Calculated properties

Q: What does GFN1-xTB (tight binding) give for BN (space group P-6m2) (at 1 GPa)?
A: The theoretical direct gap Eg,dir is 3.911 eV.
In the lab, BN (hexagonal (layered), P63/mmc) shows a smallest direct gap of 6.42 eV (film, 300 K, photocurrent excitation spectroscopy).

Q: What does r²SCAN+rVV10 give for skutterudite-type NiSb3?
A: The D_calc is 7.36 g/cm^3, the energy relative to the most stable decomposition products is 22 meV per atom, the E_coh per atom is 3.46 eV per atom and the total density of states (TDOS) at EF is 0.63 per eV per atom.

Q: What does DFT-PBEsol give for InF3 (indium fluoride) (space group No. 167) (remark: without LO-TO splitting)?
A: The maximum zone-center phonon frequency (no LO-TO splitting) is 582 cm-1.

Task: estimate the HSE06@PBE result for ordered ZnS0.5Se0.5 (space group No. 156) ((0001) in-plane biaxial strain of -0.5%).
Answer: theoretical band-gap energy 2.6 eV

Q: What does r²SCAN+U give for NiPO4 (space group Cmcm)?
A: The D_calc is 4.04 g/cm^3, the energy relative to the most stable decomposition products is 118 meV per atom and the total density of states (TDOS) at EF is 0.40 per eV per atom.

Task: estimate the r²SCAN+rVV10 result for KV(BO3)2 (space group R-3).
Answer: ΔHf -2.5 eV per atom

Task: estimate the DFT-r2SCAN result for SrAl2Ga2 (space group No. 164).
Answer: out-of-plane (c-axis) ρλ product 21.99 10⁻¹⁶ Ω m²

Task: estimate the DFT-PBEsol result for the (100) surface of YCuAs2 (space group P4/nmm) (3.9 Å film).
Answer: surface energy σ 1.2 J/m^2

Task: estimate the r²SCAN+U result for Cs3NiO2(O2)2 (space group No. 2).
Answer: volume 23 Å³/atom

Q: What does DFT-PBEsol give for B2 CoAl (space group Pm-3m) (-1.6% biaxial strain in the (001) plane)?
A: The ρph(300 K) in the ab plane is 4.577 μΩ-cm, the e-ph resistivity at 300 K (I ∥ c) is 4.223 μΩ-cm, the electron-phonon coupling strength λ is 0.094 and the electron mean free path at 300 K is 55.62 nm.
When unstrained CoAl (Pm-3m) is measured, the resistivity is 14 μΩ cm (295 K). When unstrained CoAl (Pm-3m) is measured, the resistivity is 16.6 μΩ cm.

Task: estimate the PBE+D3 result for Na2O (space group Fm-3m) (remark: doubtful).
Answer: harmonic mean of the directional hole effective masses 1.221 m_e

Q: What does optB88-vdW give for PbFCl-type CaFCl ((001) in-plane biaxial strain of -3%)?
A: The strain energy is 9.486 meV per atom and the direction-averaged in-plane stress σip (positive for tension) is -3.027 GPa.

Q: What does DFT-PBEsol give for CsNbF6 (cesium hexafluoroniobate) (space group No. 148)?
A: The lowest optical-branch frequency at the BZ center (negative for an imaginary mode) is 50.36 cm-1.

Task: estimate the PET-OMAD-S (machine-learned potential) result for ordered Sc0.6Ga0.4N (space group No. 139) (remark: without LO-TO splitting).
Answer: maximum zone-center phonon frequency (no LO-TO splitting) 691 cm-1

Q: What does DFT-r2SCAN give for Y2ScGe2 (space group P4/mbm)?
A: The total magnetic moment per atom is 0.1 μ_B/atom.

Q: What does r²SCAN+rVV10 give for CsLiMoO4 (cesium lithium molybdate) (space group No. 146)?
A: The volume is 20 Å³/atom.

Task: estimate the GW (G0W0 from LDA) result for rock-salt lithium fluoride.
Answer: theoretical band-gap energy 14.1 eV
When it is measured, the band gap is 14.2 eV.

Q: What does DFT-r2SCAN give for MgAl2H8 (magnesium alanate) (space group No. 65)?
A: The D_calc is 1.38 g/cm^3, the energy relative to the most stable decomposition products is 27 meV per atom and the E_coh per atom is 2.60 eV per atom.
Measurements on MgAl2H8 (P-3m1) find a density of 1.1 g/cm³.

Q: What does DFT-r2SCAN give for Ba2LaNbO6 (space group No. 14)?
A: The D_calc is 6.18 g/cm^3 and the E_coh per atom is 6.44 eV per atom.

Q: What does DFT-r2SCAN give for ScZr2Co3 (space group No. 164)?
A: The D_calc is 6.91 g/cm^3, the energy relative to the most stable decomposition products is -7 meV per atom, the E_coh per atom is 5.27 eV per atom and the total density of states (TDOS) at EF is 0.44 per eV per atom.

Q: What does DFT (LDA) give for inverse perovskite Sc3AlC?
A: The DOS within ~0.2 eV of EF is 0.250 states/eV per atom.

Task: estimate the PBEsol, Reuss's bound at 300 K result for SrNi2P4 (space group No. 70).
Answer: bulk modulus in the Reuss approximation at 300 K calculated with the PBEsol functional 107.2 GPa

Q: What does r²SCAN+rVV10 give for ammonium bromide phase IV?
A: The volume is 11 Å³/atom.
In the lab, it shows a volume of 10.67 Å³/atom (diffraction).

Q: What does DFT-r2SCAN give for UPSe (space group No. 129)?
A: The −ΔE_rxn with H2O(s) is 1.14 eV per molecule.

Q: What does PET-MAD-S 1.6+D3(BJ) (machine-learned potential) give for B3N2As (space group No. 119) (uniaxial strain ∥ [100]: -1%)?
A: The strain energy is 1.126 meV per atom and the axial stress under uniaxial loading (tensile positive) is -4.061 GPa.

Task: estimate the DFT-r2SCAN result for TaMo (space group P4/mmm) (3 + 3 superlattice).
Answer: DOS within ~0.4 eV of EF 0.651 states/eV per atom, Drude ħω_p (rms average over x, y and z) 6.673 eV, bare in-plane plasma frequency ωp,ab 7.211 eV, ħω_p,c 5.439 eV, direction-averaged ρλ 8.009 10⁻¹⁶ Ω m² and ρλ perpendicular to the c-axis 6.853 10⁻¹⁶ Ω m²

Q: What does DFT-PBEsol give for RbS3Cl (space group No. 160)?
A: The lowest optical-branch frequency at the BZ center (negative for an imaginary mode) is -69.14 cm-1, the mean clamped-ion dielectric constant is 4.136 and the directionally averaged long-wavelength refractive index is 2.034.

Q: What does DFT-r2SCAN give for nickeline (nickel arsenide) ((0001) in-plane biaxial strain of -1%) (remark: doubtful)?
A: The avg. Fermi velocity vF is 6.105 10⁵ m/s.

Q: What does DFT-r2SCAN give for RbKPtC2 (space group No. 164)?
A: The volume is 25 Å³/atom.

Task: estimate the optB86b-vdW result for TaNbSe (space group No. 129).
Answer: D_calc 10.42 g/cm^3, energy relative to the most stable decomposition products -7 meV per atom and total density of states (TDOS) at EF 0.60 per eV per atom

Task: estimate the r²SCAN+rVV10 result for CsRb2As (space group No. 186).
Answer: volume 43 Å³/atom

Q: What does DFT-r2SCAN give for the (01-12) surface of CaNi2Al4Si3 (space group P-3m1) (no spin)?
A: The surface energy σ is 1.0 J/m^2.